Computed values

RbLiMnTe2 (I-4m2) / r2SCAN+rVV10 / density: 4.44 g/cc / ΔE vs. competing phases: -24 meV per atom / cohesion energy: 3.24 eV/atom
LuAuPb (P6$_3$mc) / r2SCAN / density: 13.31 g/cc / cohesion energy: 4.13 eV/atom / N(E$_F$): 0.141 per eV per atom
K$_6$FeCrS$_6$ (Cm) / r2SCAN / density: 2.24 g/cc / ΔE vs. competing phases: 6 meV per atom / cohesion energy: 3.44 eV/atom
Ta$_4$WOsTe$_2$ (P4mm) / r2SCAN+rVV10 / density: 14.30 g/cc / ΔE vs. competing phases: 271 meV per atom / cohesion energy: 7.02 eV/atom / N(E$_F$): 0.69 per eV per atom
Hf$_3$Os$_3$BeSi$_2$ (P$\bar{6}$2m) / r2SCAN / density: 14.56 g/cc / ΔE vs. competing phases: -40 meV per atom / cohesion energy: 7.15 eV/atom / N(E$_F$): 0.19 per eV per atom
InBr (indium(I) bromide) (Cmcm) / PBEsol / density: 5.342 g/cc / average nearest-neighbour interatomic distance: 2.988 angstrom / a: 4.470 angstrom / cell length b: 12.03 angstrom / c lattice constant: 4.502 angstrom / average distance from the Br site to its 5 nearest neighbors: 3.172 angstrom [experiment: density 4.96 g/cm³ (orthorhombic), a = 4.46, b = 12.39, c = 4.73 Å (diffraction, on the paper's own axes)]
Li$_3$Fe$_2$O$_5$ (C2) / r2SCAN+U / density: 4.04 g/cc / ΔE vs. competing phases: 22 meV per atom
AgBi$_6$S$_9$ (C2/m) / r2SCAN+rVV10 / density: 6.81 g/cc / ΔE vs. competing phases: 49 meV per atom / cohesion energy: 3.26 eV/atom / N(E$_F$): 0.23 per eV per atom